Simulation summary

Cs3CeBi2Se6 in C2/m / r²SCAN+rVV10 / energy above the convex hull: 0.0 meV/atom / cohesion energy: 3.62 eV atom⁻¹ / calculated density: 5.82 g/cm³ / heat of formation with spin-orbit effects included: -1.245 eV atom⁻¹
SrNb2O5 in Pmmm / r²SCAN / magnetic moment per atom: 0.00 μB per atom
In6S7 in P21/m / HSEsol / calculated band gap: 0.67 eV; vs measured: band gap 0.93 eV (optical band-edge spectroscopy)
CuScSnS3 in P21/m / r²SCAN / C44: 10.4 GPa / C55: 35.8 GPa / C66: 34.0 GPa / C15: -6.2 GPa / C25: -0.9 GPa / C35: -6.3 GPa
LiCl·H2O in Cmcm, O vacancy / HSE06 (remark: further charges may be stable) / E(2+/0) - E_VBM: 2.11 eV / E_CBM - E(2+/0): 4.83 eV
Fe2Pt5Ni2Si in P4/mmm / r²SCAN / electronic density of states near the Fermi level (within about 0.2 eV): 0.790 states/eV per atom / spin polarisation in the vicinity of the Fermi level: -58.05 % / maximum site-projected spin moment: 3.180 μ_B
Zn2InSbO6 in R3 / r²SCAN / αe: 1.23 / electron-polaron binding energy Eb: 76 meV / electron effective mass including polaronic renormalisation: 0.29 m_e / Fröhlich polaron coupling constant for holes: 5.52 / effective longitudinal optical phonon frequency: 61 meV
CrSnO2 in R-3m, 119Sn Mössbauer resonance / r²SCAN / chemical isomer shift of tin relative to SnO2 or CaSnO3: 2.70 mm/s / quadrupole splitting (QS) at the Sn site: -1.53 mm/s / principal EFG component Vzz at the Sn site: 18.5 ×10²¹ V/m² / quadrupole asymmetry parameter for tin: 0.00